Formula & Symmetry & Case & experiment & Theory & Computed band gap [eV] \\
\hline
WSbI & P6_3mc & - & - & G0W0 with spin-orbit coupling & 0.81 \\
Ca2PdP3 & P2_1/c & - & - & DFT-HSE06 & 0.00 \\
Ti4Ta5Zn4Sn6Ge2 & P4/mbm & - & - & DFT-r2SCAN & 0.00 \\
orthorhombic SiP2 & Pnma & - & optical gap 2.06 eV (5.5 K, A-exciton photoluminescence) & DFT-HSE06 & 2.01 \\
Tl2Mn2ZrS4 & C2/m & - & - & DFT-r2SCAN & 0.00 \\
ilmenite CdSnO3 & - & -1.5% uniaxial strain along [11-20] & unstrained CdSnO3 (ilmenite, R-3): band gap 3.07 eV & DD-r2SCANH & 3.77 \\
ZrPtS4 & P2/m & -1% uniaxial strain along [001] & - & HSE06+D3 & 1.41 \\
L10 NiFe & - & +2.4% shear strain between [001] and [100] & - & PBEsol+DMFT & 0.00 \\
PtZnSi4N4 & P4_2/mcm & - & - & r2SCAN+D3(BJ) & 1.58 \\
CuScSnTe2Se & Cmcm & - & - & DFT-HSE06 & 1.29 \\
FeCo4Ni7 & P-1 & - & - & DFT-HSE06 & 0.00 \\
Cu2MgSiSe4 & Pmn21 & - & - & DD-r2SCANH with spin-orbit coupling & 2.28 \\
YNb0.35Ta0.65O4 & C2/c & random solid solution & - & DFT-HSE06 & 5.35 \\
CO & Pnma & at 2 GPa & - & DD-r2SCANH & 10.23 \\
Cd2Ge3O8 & C2/m & +2.4% uniaxial strain along [100] & - & DFT-HSE06 & 3.47 \\
Ca2SSe & R-3m & -0.75% uniaxial strain along [0001] & - & DFT-HSE06 & 3.13 \\